{"compound": "Zr2IrPt", "space_group": "Amm2, #38", "method": "r2SCAN", "bulk modulus B0 [GPa]": 181}
{"compound": "Ru2Ta2C3", "space_group": "C2/m", "system": "on the lattice of Cr2Ta2C3", "method": "r2SCAN", "bulk modulus B0 [GPa]": 376}
{"compound": "Mg2FePtO6", "space_group": "R3, #146", "method": "r²SCAN+U", "bulk modulus B0 [GPa]": 168}
{"compound": "Sr4GeAs4", "space_group": "P4_2/nmc, #137", "method": "r²SCAN+rVV10", "bulk modulus B0 [GPa]": 47}
{"compound": "BaSbF5", "space_group": "Pbcm", "method": "r²SCAN+rVV10", "bulk modulus B0 [GPa]": 32}
{"compound": "CaZnSbF", "space_group": "P4/nmm, #129", "method": "r2SCAN", "bulk modulus B0 [GPa]": 56}
{"compound": "CaGa2Al2Ti5N10", "space_group": "P3m1, #156", "method": "r2SCAN", "bulk modulus B0 [GPa]": 230}
{"compound": "Ag2CdSnSeS3", "space_group": "Cm", "method": "r²SCAN+rVV10", "bulk modulus B0 [GPa]": 57}
{"compound": "Sc6Ga2O", "space_group": "Fm-3m, #225", "method": "PBEsol", "bulk modulus B0 [GPa]": 87}
{"compound": "BeTe", "space_group": "F-43m", "method": "rev-vdW-DF2", "bulk modulus B0 [GPa]": 58, "measured": "bulk modulus = 66.8 GPa"}
{"compound": "RhTaO4", "space_group": "I4_1md, #109", "method": "r²SCAN+rVV10", "bulk modulus B0 [GPa]": 255}
{"compound": "CuMnCrO4", "space_group": "P4122", "method": "r²SCAN+U", "bulk modulus B0 [GPa]": 179}
{"compound": "Fe2P", "space_group": "P-62m, #189", "method": "BLYP", "bulk modulus B0 [GPa]": 184, "measured": "bulk modulus = 165 GPa (powder)"}
{"compound": "Y2IrAl", "space_group": "P2_1/m, #11", "method": "r2SCAN", "bulk modulus B0 [GPa]": 78}
{"compound": "ordered MgMnS1.5Se0.5", "space_group": "R3m, #160", "method": "PBEsol", "remark": "not the ground state", "bulk modulus B0 [GPa]": 59}
{"compound": "Bi2PoTe2", "space_group": "R-3m, #166", "method": "r²SCAN+rVV10", "bulk modulus B0 [GPa]": 31}
{"compound": "ZnAs2Te", "space_group": "R3m", "method": "rev-vdW-DF2", "bulk modulus B0 [GPa]": 49}
{"compound": "PtAuAl", "space_group": "Cmmm, #65", "system": "periodic 1/1 multilayer", "method": "optPBE-vdW", "bulk modulus B0 [GPa]": 141}
{"compound": "Bi2Ir2O7", "space_group": "Fd-3m", "method": "r2SCAN", "bulk modulus B0 [GPa]": 205}
{"compound": "ZnIn3AsTe4", "space_group": "P1, #1", "system": "44% unlike-species pairs, P1 ordering", "method": "PET-OMat-S (machine-learned potential)", "bulk modulus B0 [GPa]": 25}
{"compound": "MgZrZn", "space_group": "I4mm, #107", "method": "r2SCAN", "bulk modulus B0 [GPa]": 73}
{"compound": "TiW3", "space_group": "Fm-3m, #225", "method": "r2SCAN", "bulk modulus B0 [GPa]": 262}
{"compound": "YAu2Al3", "space_group": "C2/m, #12", "method": "r2SCAN", "bulk modulus B0 [GPa]": 112}
{"compound": "Sr2PtO3", "space_group": "Immm", "method": "r2SCAN", "bulk modulus B0 [GPa]": 114}
{"compound": "Zr2FeSi2", "space_group": "P4/mbm, #127", "method": "r2SCAN", "bulk modulus B0 [GPa]": 142}
{"compound": "Sc2RuCd", "space_group": "P4/mmm", "method": "r2SCAN", "bulk modulus B0 [GPa]": 94}
{"compound": "IrCu", "space_group": "P4/nmm, #129", "method": "r2SCAN", "bulk modulus B0 [GPa]": 237}
{"compound": "Sc6VTe2", "space_group": "P-62m, #189", "method": "r2SCAN", "bulk modulus B0 [GPa]": 64}
{"compound": "K5Au4Cd4", "space_group": "I4/m, #87", "method": "r2SCAN", "bulk modulus B0 [GPa]": 22}
{"compound": "MnGaF5", "space_group": "C2/c, #15", "method": "r²SCAN+U", "bulk modulus B0 [GPa]": 87}
{"compound": "rock-salt EuS", "space_group": "Fm-3m, #225", "method": "revPBE+D3", "bulk modulus B0 [GPa]": 56, "measured": "bulk modulus = 61.5 GPa (NaCl-type (B1), X-ray diffraction under pressure)"}
{"compound": "In2Ga3As3S3", "space_group": "Pmm2, #25", "method": "r²SCAN+rVV10", "bulk modulus B0 [GPa]": 46}